According to r2SCAN with HSE06 band edges, germanium-site antimony in SrCu2GeSe4 (space group Ama2) has a number of unpaired spins in charge state +1 of 0.00, a number of unpaired spins in charge state 0 of 1 and a number of unpaired spins in charge state -1 of 0.00. According to HLE17, Ag2ScInS4 (space group P2221) ((2,2) superlattice) (remark: doubtful) has a harmonic mean of the directional hole effective masses of 2.316 m_0. At the DFT (r2SCAN) level, Pd3PtCu4 (space group P4/mmm) shows an Im ε_inter at ħω = 3 eV of 11 and an Im ε_inter at ħω = 5 eV of 5.7. According to DFT (r2SCAN), the SrCuGa (1 1 1) surface (space group P213) has a surface energy σ of 0.95 J m-2. According to DFT (r2SCAN), V2RuAu (space group P4/nmm) has a max. atomic moment of 1.44 μB, a magnetization of 0.00 T, an abs(P(E_F)) of 0.00 % and a magnetic energy difference ΔE = E_other − E_FM (lowest-energy other order) of -36 meV per magnetic atom. According to r2SCAN+D3(BJ), GeO2 (space group Ibam) (external pressure of 6 GPa) has a V/N of 11.7 Å^3/atom. As measured, GeO2 (P42/mnm) at ambient pressure has a volume of 9.23 Å³/atom (diffraction). At the r2SCAN and r2SCAN+rVV10 level, K6InTe4Cl (space group P63mc) (remark: signs depend on the cell's orientation) shows a lattice contribution to the linear electro-optic coefficient r33 of -2.00 pm/V, a lattice contribution to the linear electro-optic coefficient r51 of 0.65 pm/V and a lattice contribution to the linear electro-optic coefficient r13 of -0.93 pm/V. According to a hydrogen-like model (on r2SCAN's band mass), interstitial Ca in Ba3Sr4O7 (space group Immm) (remark: a hydrogen-like estimate) has an E_C − E_D (DD-RSH-CAM) of 0.01 eV and a DD-RSH-CAM depth of the defect's deepest level from the nearer band edge of 0.02 eV. According to DFT (r2SCAN), Y2IrAgGa4 (space group Amm2) has a V/N of 18.6 Å^3/atom. At the r2SCAN+U level, a random solid solution of Co0.25Mg0.75F2 (space group P42/mnm) shows a V/N of 11.1 Å^3/atom. According to DFT (r2SCAN), Y2ZrZn (space group P4/mmm) has an Y-4d N(E_F) per eV per Y atom of 0.61, a Zr-4d N(E_F) per eV per Zr atom of 0.67 and a Zn-3d N(E_F) per eV per Zn atom of 0.009. According to DFT (r2SCAN), FePdP6 (space group C2/m) has an Im ε_inter at ħω = 3 eV of 19 and an Im ε_inter at ħω = 5 eV of 14. At the r2SCAN + SOC level, PtIn10S10 (space group Pbam) shows a spin splitting ΔE_VB of 0.00 meV, a linear spin-splitting coefficient for holes of 0.00 eV Å, a conduction-band spin splitting Δ_c of 0.00 meV and a spin-splitting coefficient α_CB of 0.00 eV Å. At the r2SCAN shifted to the HSE06 gap level, LiGdO2 (space group Pnma) shows a direct optical absorption onset E_onset at 1 μm⁻¹ of 5.99 eV, a calculated onset–gap separation (E_onset − E_gap) of 0.03 eV, a direct optical absorption onset E_onset at 10 μm⁻¹ of 6.27 eV, an α_direct at λ = 589 nm of 0.00 per μm and an ideal solar cell efficiency for a 0.5 μm thick absorber with direct absorption only of 0.0 %. At the r2SCAN+rVV10 with HSE06 band edges level, O on P's site in Sr2CaP2 (space group Ibam) (in the growth that favours it most) shows a formation energy E_f of the defect with charge +1 for a Fermi level at the top of the valence band of 0.91 eV, a formation energy E_f of the defect with charge 0 for a Fermi level at the top of the valence band of 1.99 eV and a formation energy E_f of the defect with charge -1 for a Fermi level at the top of the valence band of 3.75 eV. At the dielectric-dependent PBE0 level, amorphous Al2Zn2O5 on GaN (remark: a learned potential made the glass) shows a calculated gate dielectric bandgap of 5.30 eV. At the r2SCAN+rVV10 level, Na2Cu(C5O5)2·6H2O (space group P-1) shows a width of the fully spin-polarized energy window below the VBM of 0.01 eV and a fully spin-polarised energy range at the bottom of the conduction band of 0.62 eV. According to r2SCAN+rVV10, LiSc3I8 (space group R-3m) has a total magnetic moment per atom of 0.17 μ_B/atom. According to r2SCAN+rVV10, LiGa4AlTe8 (space group P-42m) has an energy above the hull (EAH) of 19 meV per atom, a cohesive energy E_c of 3.17 eV per atom, a density ρ of 5.16 g cm⁻³ and an energy of formation including the spin-orbit interaction of -0.482 eV per atom. According to r2SCAN+DMFT at 600 K with a fixed double counting, CoNbTe2 (space group P21/c) (double counting: fixed, bands: r2scan, kelvin: 600) has a smaller of the magnetic-ion shares of the valence and conduction band edge states in DMFT, taken as 0 when no gap exists or a wide band sets it of 0.00 %. According to DFT (r2SCAN), LaSc2InN4 (space group Pmmm) (same cell size and shape as YSc2InN4) has an average nearest-neighbor distance ⟨d_NN⟩ of 2.265 Å and a La-site bond length averaged over the 6 nearest neighbours of 2.388 Å. At the DFT (r2SCAN) level, Ca2La2MgTi3O12 (space group P21/c) shows a d_NN(Ti–O) of 1.91 Å, a d_NN(Mg–O) of 1.98 Å, a d_NN(La–O) of 2.30 Å and a d_NN(Ca–O) of 2.36 Å. At the DFT (r2SCAN) level, VAu2 (space group Immm) shows an average frequency weighted by the V partial VDOS of 196 cm^-1 and an average frequency weighted by the Au partial VDOS of 97 cm^-1. According to DFT (PBEsol), AgAu3Sn (space group C2/c) has a formation enthalpy of -0.08 eV per atom.